First-principles data

[GGA-PBEsol] orthorhombic Cs2Na2NiPdSe4 (space group Pmm2): hole mass (harmonic mean over directions) = 1.605 m_e
[r²SCAN] Pd12P2H5 (space group Pmm2), spin-orbit: if heavy: logarithmic mean energy of the phonons that couple in r2SCAN, with any correction for spin-orbit coupling = 25.2 meV, London penetration depth without defects in r2SCAN, with any correction for spin-orbit coupling = 54 nm, coherence length without defects in r2SCAN, with any correction for spin-orbit coupling = 127 nm, spread of the superconducting gap over the Fermi surface in r2SCAN, with any correction for spin-orbit coupling = 125 %, product of λ and the phonons' mean square energy in r2SCAN, with any correction for spin-orbit coupling = 888 meV²
[r²SCAN] Cu2AuF6 (space group P-1): bulk over shear modulus = 4.32, longitudinal sound speed = 2.57 km/s, transverse sound speed = 1.08 km/s, mean sound speed = 1.22 km/s, Debye temperature = 153 K, minimum lattice thermal conductivity = 0.46 W/(m K)
[r2SCAN with HSE06 band edges] NiSi2/ZnSe(001) stack (remark: this method failed a lab check: a barrier's change between two contacts on one III–V crystal; this method failed a lab check: a barrier's change between two nitrides or other such compounds on Si or Ge): electron barrier = 0.86 eV, hole barrier = 1.43 eV
[r²SCAN] Ta6NiSn2 (space group P-62m): electrons per atom (filled shells, Ta 5d) = 4.1, band centre from the Fermi level (filled shells, Ta 5d) = -2.35 eV, electrons per atom (filled shells, Ni 3d) = 8.6, band centre from the Fermi level (filled shells, Ni 3d) = -3.19 eV, electrons per atom (filled shells, Sn 5s) = 1.3, band centre from the Fermi level (filled shells, Sn 5s) = -8.82 eV
[r2SCAN+rVV10] rhombohedral AuTe2Y (space group R3m), at 300 K: median free path (heat carriers) = 45 nm, median speed (heat carriers) = 1.4 km/s, median lifetime (heat carriers) = 22 ps
[r²SCAN] tetragonal GaNi3Sn4Y2 (space group P-4m2): volume = 19.7 Å³ per atom
[r²SCAN] Eu2SiO3Cl2 (space group I4/m): electrons per atom (filled shells, O 2p) = 4.7, band centre from the valence band top (filled shells, O 2p) = -6.58 eV, electrons per atom (filled shells, Cl 3p) = 5.4, band centre from the valence band top (filled shells, Cl 3p) = -5.69 eV
[r²SCAN] BaSrCu2O4 (space group Amm2), (100) surface, ending in SrCuO2 over BaCuO2, from the bulk band edges: surface ionization energy = 4.09 eV
[r²SCAN] orthorhombic CrEr2S4 (space group Pca2_1): largest spin moment within a sphere without 4f moments = 3.42 μB, mean spin splitting in the top 1 eV of filled states = 0.003 eV, mean spin splitting in the bottom 1 eV of empty states = 0.007 eV, best other order less best altermagnet = 0.8 meV per magnetic atom
[r²SCAN] Zn3RuO5 (space group Pmm2): density = 6.14 g/cm³, energy above competing phases = 28 meV/atom, cohesive energy = 4.23 eV/atom, states at Fermi level = 0.13 per eV per atom
[HSE] Mn(AsF6)2 (space group I-42d): electronic permittivity = 1.91, refractive index = 1.38, birefringence = 0.016, reflectance below the gap = 0.026, electronic polarisability = 11.9 Å³ per formula unit
[r²SCAN] a-Co70B25Ga5 (remark: a learned potential made the glass; this method failed its lab check): vibrational thermal conductivity at 300 K = 0.90 W/(m K)
[r2SCAN+U] tetragonal Ba4Cu2O9Sm2 (space group P-4n2): volume = 16.1 Å³ per atom [experimental value: volume 16.50 Å³/atom (diffraction)]
[r²SCAN] orthorhombic AuLa4N2 (space group Cmcm): mean Bader basin volume (La) = 24.1 Å³, mean Bader basin volume (Au) = 35.9 Å³, mean Bader basin volume (N) = 17.3 Å³
[HSE] Ag2BeSiS4 (space group I-4), (110) surface, ending in half a plane of AgBe over S, from the bulk band edges: surface electron affinity = 3.08 eV
[r2SCAN+rVV10] orthorhombic AlSbSe3 (space group Cmc2_1): mean Bader basin volume (Al) = 6.6 Å³, mean Bader basin volume (Sb) = 23.7 Å³, mean Bader basin volume (Se) = 35.9 Å³
[r²SCAN] tetragonal HfInTi2 (space group P4/mmm): elastic constant (C11) = 148 GPa, elastic constant (C12) = 78.4 GPa, elastic constant (C13) = 80.9 GPa, elastic constant (C33) = 143 GPa, elastic constant (C44) = 81.2 GPa, elastic constant (C66) = 90.4 GPa
[GGA-PBEsol] Co2Ni2Pt, (001) slab, about 8 Å thick ({110} on the underlying tetragonal axes), with Fe for the outermost Co: mean distance to the nearest neighbour = 2.416 Å, height between the outermost atoms = 7.017 Å, distance from a replaced site to the nearest atom of the rest of the film = 2.368 Å
[optB88-vdW] orthorhombic CSiTa3 (space group Cmcm) (remark: doubtful: it includes the strain energy of another functional's geometry): energy of formation = -0.61 eV per atom
[GGA-PBEsol] trigonal Bi2O6Sr (space group P-31m): calculated smallest direct gap = 1.546 eV
[r²SCAN] tetragonal LiYF4 (lithium yttrium tetrafluoride) (space group I4_1/a): rms displacement at 298 K (Li, c) = 0.127 Å, rms displacement at 298 K (Li, perpendicular to c) = 0.105 Å, rms displacement at 298 K (Y, c) = 0.069 Å, rms displacement at 298 K (Y, perpendicular to c) = 0.080 Å, rms displacement at 298 K (F, c) = 0.103 Å, rms displacement at 298 K (F, perpendicular to c) = 0.107 Å
[r²SCAN] monoclinic N2OSr4 (space group P2/m): volume = 23.6 Å³ per atom
[r2SCAN+rVV10 with HSE06 band edges] P63/m Si3N4(0001) on P63mc ZnS(0001)A [4H polytype]: conduction offset (film less substrate) = 3.53 eV
[r2SCAN+rVV10] La8Bi4AsTe3 (space group R-3m): shear modulus = 32.1 GPa, Young's modulus = 81.4 GPa, Poisson ratio = 0.27, density = 7.24 g/cm³, hydrostatic bulk modulus = 58.1 GPa, universal anisotropy index = 2.0
[r2SCAN+rVV10] monoclinic ClNiSe2 (space group C2/m): nearest neighbours (Ni–Cl) = 2.24 Å, nearest neighbours (Ni–Se) = 2.33 Å, nearest neighbours (Se–Se) = 2.35 Å
[GGA-PBEsol] rhombohedral AlB2Li2 (space group R-3m): logarithmic mean energy of the phonons that couple = 28.4 meV, London penetration depth without defects = 35 nm, coherence length without defects = 117 nm, spread of the superconducting gap over the Fermi surface = 207 %, product of λ and the phonons' mean square energy = 1575 meV²
[r2SCAN+rVV10 with HSE06 band edges] Cu3VSe4(110) covered by CaP(10-10): valence offset (film less substrate) = 1.11 eV, conduction offset (film less substrate) = 0.440 eV
[r²SCAN] tetragonal MgPtZr2 (space group P4mm): width of hyperbolic range = 0.00 eV, mean interband ε2 from 800 to 2500 nm = 38
[r2SCAN+rVV10] HfCl4 (space group P2/c), at 300 K: lattice thermal conductivity = 0.71 W/(m K), isotopically pure lattice thermal conductivity = 0.72 W/(m K), lattice thermal conductivity in 100 nm grains = 0.61 W/(m K), lattice thermal diffusivity = 0.49 mm²/s, isochoric heat capacity = 1.43 MJ/(m³ K), heat capacity weighted anharmonic linewidth percent of frequency = 3.6
[r²SCAN] cubic CeO6PtRa2 (space group Fm-3m): field gradient Vzz (Ra) = 0.00 ×10²¹ V/m², field gradient Vzz (Ce) = 0.00 ×10²¹ V/m², field gradient Vzz (Pt) = 0.00 ×10²¹ V/m², field gradient Vzz (O) = 10.5 ×10²¹ V/m², field gradient's asymmetry (O) = 0.00, quadrupole coupling size (O) = 6.48 MHz
[r²SCAN] rhombohedral AsGaGe2Ni4Zr4(10-14) (space group R3m), no spin (remark: may be polar): surface energy = 1.92 J/m²